hybrid DFT (HSE06) run on Au1 Sb1 Sn1 (P4/nmm) finished: computed band gap Eg = 0.0 eV
r²SCAN+U run on cesium barium uranium chloride CsBaUCl6 (P-31c) finished: ΔHf = -2.5 eV per atom
DFT (r2SCAN) run on Nb2RhPt intermetallic (I4/mmm) (remark: metallic, and in good metals electrons carry most of the heat) finished: ratio of bulk to shear moduli (K/G) = 2.46, longitudinal elastic wave velocity (vl) = 5.45 km s⁻¹, transverse speed of sound = 2.80 km s⁻¹, Debye sound velocity vD = 3.14 km s⁻¹, TD = 372 K, minimum phonon thermal conductivity = 0.97 W/(m·K)
r²SCAN+D4 run on orthorhombic MgSiN2 (Pna21), -0.8% biaxial strain in the (001) plane finished: computed band gap Eg = 5.0 eV [observed: unstrained MgSiN2 (wurtzite-type superstructure, orthorhombic, Pna21): band gap 5.6 eV (powder, X-ray absorption and emission spectroscopy)]